Calculated properties

TiO(IO3)2 (space group Cmc21, orthorhombic) by r2SCAN+rVV10 → 3d-projected electron count per Ti site in the occupied bands 2.0, occupied Ti 3d band centre relative to the VBM -3.23 eV, 5p-projected electron count per I site in the occupied bands 2.2, occupied I 5p band centre relative to the VBM -5.40 eV, 2p-projected electron count per O site in the occupied bands 4.9, occupied O 2p band centre relative to the VBM -2.65 eV
SrF2 (111) on a CaAgAs (0001) substrate, fit 2 by r2SCAN+rVV10 with HSE06 band edges → valence band offset ΔE_v (positive if lower in CaAgAs) -7.38 eV
(110) Na2AsSe2S surface (space group C2/m, monoclinic) by band alignment in G0W0 (on r2SCAN's bands) (remark: the crystal distorts in a learned potential) → IP (G0W0, most stable surface) 6.28 eV, surface G0W0 electron affinity 3.36 eV
NaNb10O18 (space group P21/c) by DFT-r2SCAN → width of the fully spin-polarized energy window below the VBM 0.07 eV, conduction band edge splitting ΔE_c between spin channels 0.05 eV
ScZr12In3 (space group P4/mmm, tetragonal) by DFT-r2SCAN → unscreened intraband plasma energy 2.68 eV, minimum principal-axis bare plasma energy ħω_p,min 2.34 eV, lowest plasmon excitation energy 15.78 eV, −ε′/ε″ (633 nm) 0.23, total solar absorptance of an opaque surface 38 %, fraction of daylight transmitted by a 10-nm-thick film 23 %
La2ScAlS6 (space group P21/c, monoclinic) by DFT-r2SCAN → atomic volume 21.7 Å^3/atom
C35H24Cu2N2O14 (space group P-1, triclinic) by r2SCAN+rVV10 → n-type DOS effective mass 18 m₀, effective conduction band density of states (300 K) 1.9e+21 cm⁻³, energy distance to the next-lowest conduction band with the same spin orientation 0.84 eV, hole effective mass 3.4 m₀, DOS effective mass m*_DOS (holes) 7.6 m₀, N_v at 300 K 5.2e+20 cm⁻³
PuO2(O2)·4H2O (space group C2/c, monoclinic) by r2SCAN+rVV10 shifted to the HSE06 gap → RI (589 nm, ⊥ bc plane) 1.63, refractive index at 589 nm for light polarized along b 1.83, n (E ∥ c, λ = 589 nm) 1.94
Li2Pd3B (space group P4332) by DFT-r2SCAN → enthalpy of formation -0.45 eV/atom
Cr2ZrS4 (space group C2/m, monoclinic) by LDA+SOC → total magnetic moment per atom 0.80 Bohr magnetons per atom
tungsten oxytetrachloride (WOCl4) (space group I4, tetragonal) by r2SCAN+rVV10 → EFG tensor eigenvalue V_zz for W -10.9 ×10²¹ V/m², EFG asymmetry parameter η at the W site 0.00, EFG tensor eigenvalue V_zz for O 0.17 ×10²¹ V/m², EFG asymmetry parameter η at the O site 0.00, abs(C_Q) for O 0.105 MHz, max. NQR freq. (O) 0.032 MHz
lithium niobite (LiNbO2) (space group P63/mmc, hexagonal), ε_biax = +2% in the (10-10) plane by DFT-PBEsol → lowest zone-center optical phonon frequency (negative if imaginary) 58.63 cm⁻¹, direction-averaged optical dielectric constant 8.539, mean long-wavelength refractive index 2.922
Cr/GaAs (100) by r2SCAN with HSE06 band edges (remark: this method failed a lab check: a barrier's change between two contacts on one III–V crystal; this method failed a lab check: a barrier's change between two nitrides or other such compounds on Si or Ge) → barrier height Φ_Bn 0.64 eV, barrier height Φ_Bp 0.58 eV; vs measured: Cr on GaAs: Schottky barrier for electrons 0.82 eV (300 K, n-type; average where reported values spread), Schottky barrier for holes 0.56 eV (thick diode, I-V)
indium phosphide (InP), Li_{In} by a hydrogen-like model (on r2SCAN+rVV10's band mass) (remark: a hydrogen-like estimate) → acceptor level position above E_v 0.04 eV, deepest defect level measured from the nearest band edge 0.18 eV
Y2PtSi (space group Amm2, orthorhombic) by DFT-r2SCAN → total magnetic moment per atom 0.00 Bohr magnetons per atom
wurtz-stannite AgCd2GaSe4, valence-band holes by HSE06+SOC → maximum PF/τ at 300 K with a Seebeck coefficient of at least 100 μV/K in magnitude 5.0 ×10¹⁰ W/(m K² s)
DyAlB4 (space group Cmmm, orthorhombic) by DFT-r2SCAN → enthalpy of formation -0.55 eV/atom
Sc2FeZn6 (space group C2/m, monoclinic) by DFT-r2SCAN → elastic stiffness C44 40.9 GPa, elastic stiffness C55 29.3 GPa, elastic stiffness C66 45.5 GPa, elastic stiffness C15 -26.3 GPa, elastic stiffness C25 18.4 GPa, elastic stiffness C35 7.0 GPa
BiGaO4 (space group Cmmm, orthorhombic) by DFT-r2SCAN → CIELAB lightness 51, a* value 0.00, CIE 1976 b* coordinate 0.00, C* 0.00
Ti3AsN (space group P63/mmc, hexagonal) by PET-OMat-S (machine-learned potential) → lowest zone-center optical phonon frequency (negative if imaginary) 70.39 cm⁻¹
NbO2 (space group P-6m2) by rev-vdW-DF2 → atomic volume 12.4 Å^3/atom; vs measured: NbO2 (I41/a): volume 11.72 Å³/atom (diffraction)
Ag2PbCl6 (space group C2/c, monoclinic) by r2SCAN+rVV10 → Cl 3p-band center vs. E_F (occupied states) -2.46 eV
La5Al9 (space group R-3m) by DFT-r2SCAN → average La Bader charge 1.10 e, average Al Bader charge -0.61 e
YCu2InO4 (space group P-3m1) by DFT-r2SCAN → average LO phonon energy 57 meV